r2SCAN + SOC run on delafossite CuRhO2 (R-3m) (remark: The undoped crystal's own electrons and holes change the coefficient by 10 μV/K or more up to 10¹⁹ per cm³ at 900 K, and the second set's often at heavier doping and lower temperature too. Those values, of which some even have their sign reversed, hang on the gap, and on giving electrons and holes the same relaxation time. r2SCAN usually makes a gap too narrow. HSE06 gives these bands a gap of 2.26 eV) finished: undoped Seebeck coefficient with scattering by density of states (600 K) = -816 μV/K, undoped Seebeck coefficient with scattering by density of states (900 K) = -558 μV/K
r²SCAN run on MoAl5 (P6322) finished: vibrational free energy (50 K) = 49 meV/atom, vibrational free energy (100 K) = 48 meV/atom, vibrational free energy (200 K) = 38 meV/atom, vibrational free energy (298 K) = 19 meV/atom, vibrational free energy (600 K) = -78 meV/atom, vibrational free energy (1000 K) = -264 meV/atom
r2SCAN+rVV10 run on Rb3Sc3PaS8 (R-3m) finished: net magnetic moment = 0.07 μB per atom
r2SCAN shifted to the HSE06 gap run on CaBeSiO4 (Cm) finished: refractive index at long wavelengths = 1.63, electronic permittivity = 2.66, refractive index at 589 nm = 1.64, birefringence at long wavelengths = 0.022, birefringence at 589 nm = 0.023, Abbe number = 67
r2SCAN+rVV10 run on C14H13BrHgI2N4 (P-1) finished: energy above hull = 257 meV/atom, cohesive energy = 4.68 eV/atom, density = 2.86 g/cm³, formation energy with spin-orbit coupling = -0.033 eV/atom
HSE run on monoclinic Li2ZrO3 (C2/c) finished: calculated band gap = 5.60 eV [observed: smallest direct gap = 5.5 eV (powder, UV-vis diffuse reflectance)]
r²SCAN run on MnRhTiTe4 (P1) finished: mean Bader charge (Mn) = 0.94 e, mean Bader charge (Rh) = -0.11 e, mean Bader charge (Ti) = 1.43 e, mean Bader charge (Te) = -0.57 e
r2SCAN+rVV10 run on BaAg2Sb2 (P4/nmm) finished: field gradient Vzz (Ba) = 2.77 ×10²¹ V/m², field gradient's asymmetry (Ba) = 0.00, quadrupole coupling size (Ba) = 15.8 MHz, highest NQR line (Ba) = 7.91 MHz
r²SCAN run on Cu2NiCr3Se8 (R-3m) finished: formation energy = -0.60 eV per atom
r²SCAN run on Mg2TiTaN4 (P2/m) finished: lattice constant a = 5.253 Å, lattice constant b = 3.037 Å, lattice constant c = 5.358 Å, density = 6.852 g/cm³, mean distance to the nearest neighbour = 2.138 Å, β of the conventional cell = 109.0 °
r2SCAN+rVV10 run on Ta7S12 (C2/m) finished: layer net moment = 0.52 μB per formula unit, layer thickness between outermost nuclei = 9.35 Å, layer strain when freed = 0.0 %, layer spacing in the crystal = 12.39 Å, shortest contact between layers = 3.58 Å
r²SCAN run on KCaBe2(BO3)2F (P-31c) finished: energy above hull = 0.0 meV/atom, cohesive energy = 6.11 eV/atom, density = 2.78 g/cm³